## C26H22Cl2IrN6 (P-1, 57 atoms per cell, 298 K, diffraction)
Measured results
volume of the conventional unit cell: 633.4 Å³, or 11.11 Å³ per atom

## Ni3S2 (heazlewoodite, R32, hexagonal axes, 15 atoms per cell)
Measured results
volume of the conventional unit cell: 203.7 Å³, or 13.58 Å³ per atom